Simulation summary

* zircon LuVO4, [001] axis strained uniaxially by +1.2%: LDA computed band gap 2.80 eV [measured: unstrained LuVO4 (I41/amd): band gap = 3.79 eV (normal-incidence reflectance maximum)]
* rhombohedral CdZn3Te4 (R3m), [11-20] axis strained uniaxially by +1.5%: PBE0 computed band gap 2.51 eV
* GaAl3N2P2 (Pm), +3% uniaxial strain along [001]: GW (G₀W₀@HSE06) computed band gap 1.86 eV
* trigonal La2Au6Al (P-3m1), [0001] axis strained uniaxially by -0.8%: PBEsol computed band gap 0.00 eV
* triclinic LiS (P-1): HSE06 computed band gap 2.87 eV
* triclinic P2TeO7 (P-1): HSE06 computed band gap 5.51 eV
* CuTi4N2S (P-6m2): r2SCAN computed band gap 0.00 eV
* triclinic C16H11ClO (P1), (001) plane strained biaxially by -0.5%: HSE06+D3(BJ) computed band gap 3.05 eV